First-principles data

Crystal & Symmetry & System & Functional & Remark & Result & experiment \\
\hline
IrAgCu$_{2}$ & P3m1, #156 & - & DFT (PBEsol) & - & room-temperature resistivity 10.1 μΩ-cm & - \\
KRhO$_{2}$ & R$\bar{3}$m, #166 & - & DFT (PBE) & - & electron effective mass m* 1.07 m0 & - \\
alpha-Sn & - & -1.6% uniaxial strain along [110] & AM05 & - & atomic volume 35.0 Å³ per atom & unstrained Sn (Fd-3m): volume 34.19 Å³/atom (diffraction) \\
BeMoO4 & F-43m & - & DFT (PBEsol) & - & atomic volume 19.7 Å³ per atom & - \\
NaLa$_{2}$MnS$_{5}$ & I4/mcm, #140 & - & DFT (r2SCAN) & - & total magnetic moment per atom 0.44 μB/atom & - \\
Mn$_{2}$OSe & I$\bar{4}$2d, #122 & - & r2SCAN+rVV10 & - & average AM spin splitting 0.076 eV; altermagnetic (AM) stabilisation energy ΔE = min(E$_{non}$-AM) − min(E$_{AM}$) 5.8 meV per magnetic atom & - \\
RhPb & P63/mmc & - & PBEsol with the coupling to phonons & - & Sommerfeld coefficient 2.33 mJ/(mol K²) & - \\
Mn$_{7}$Be$_{4}$Si$_{10}$ & I4/mmm, #139 & double counting: fixed, kelvin: 600 & PBEsol+DMFT at 600 K with a fixed double counting & - & proportion of states on the magnetic ions at the poorer edge of the DMFT band gap, defined as 0 if the gap is absent or set by a broad band 0.0 %; mean persistent Mn moment (DMFT) 0.3 μB & - \\
Mn2SbCd & P-6m2 & - & PET-OMat-S (machine-learned potential) & - & frequency of the lowest Γ-point optical mode (negative values denote imaginary frequencies) 65.89 cm⁻¹ & - \\
RbNa$_{2}$BO$_{3}$ & Pmmn, #59 & - & r2SCAN+rVV10 & - & crystal density 3.07 g cm⁻³; energy relative to competing phases 73 meV atom⁻¹; cohesion energy 4.67 eV/atom & - \\
Ca$_{5}$As$_{3}$H & P6$_{3}$/mcm, #193 & no spin & hybrid DFT (HSE06) & - & atomic volume 22.9 Å³ per atom & - \\
LaAgO$_{2}$ & P6$_{3}$/mmc, #194 & at 20 GPa & BLYP & - & static ε$_{r}$ 9.6 & - \\
RbNaSiO$_{3}$ & P2$_{1}$, #4 & - & a learned potential, harmonic, on a structure that the potential relaxed and DFT didn't & - & wavenumber of the lowest-lying q = 0 optical phonon computed with an ML potential (negative for an unstable mode) 45 cm⁻¹; highest Γ-point phonon frequency without LO-TO splitting (machine-learning potential) 1051 cm⁻¹; lowest phonon frequency at cell-doubling wavevectors from a machine-learning potential (negative if imaginary) 33 cm⁻¹; largest imaginary phonon frequency from a machine-learning potential (given as negative, 0 if none) 0 cm⁻¹; maximum phonon frequency (machine-learning potential) 1113 cm⁻¹; first moment of the normalised phonon DOS from a machine-learned potential 379 cm⁻¹ & - \\
InGaN2 & P-4m2 & +1% biaxial strain in the (110) plane & HSE06@PBE & - & calculated E$_{g}$ 1.24 eV & In0.5Ga0.5N (alloy, wurtzite, P63mc): band gap 1.75 eV (film, 295 K, optical absorption) \\
BaCO$_{2}$F$_{2}$ & C2/m, #12 & - & DFT (r2SCAN) & - & atomic volume 18.6 Å³ per atom & - \\
ordered CsCl$_{0.5}$Br$_{0.5}$ & P4/mmm, #123 & +3.6% biaxial strain in the (001) plane, other dimensions held & GW (G₀W₀@LDA) & - & calculated E$_{g}$ 6.79 eV & - \\
zinc-blende AlAs & F-43m & +1.6% uniaxial strain along [001], other dimensions held & DFT (PBEsol) & - & frequency of the lowest Γ-point optical mode (negative values denote imaginary frequencies) 346.4 cm⁻¹ & - \\
K2ZnC2O6 & R-3m & - & DFT (PBEsol) & doubtful & hole effective mass (harmonic mean over directions) 1.670 m0 & - \\
B$_{2}$NP & P$\bar{4}$m2, #115 & +0.5% uniaxial strain along [001] & GW (G₀W₀@PBEsol) & - & calculated lowest direct bandgap 1.350 eV & - \\
cubic ScN & - & - & DFT (PBE) & - & atomic volume 11.5 Å³ per atom & volume 10.94 Å³/atom (diffraction) \\
zinc-blende ZnS & - & - & GW (G₀W₀@PBE) & - & calculated lowest direct bandgap 3.403 eV & band gap 3.68 eV (zincblende, 300 K) \\
CaLuRhPt & F$\bar{4}$3m, #216 & - & DFT (r2SCAN) & - & total magnetic moment per atom 0.00 μB/atom & - \\
Co2S3 & R-3c & - & r2SCAN+rVV10 & - & ΔE$_{f}$ -0.53 eV/atom & Co2S3 (phase not stated): formation enthalpy -213.5 kJ/mol, or -0.4426 eV/atom (298 K) \\
SrIr2Sn2 & P4/nmm & - & DFT (r2SCAN) & - & atomic volume 22.2 Å³ per atom & - \\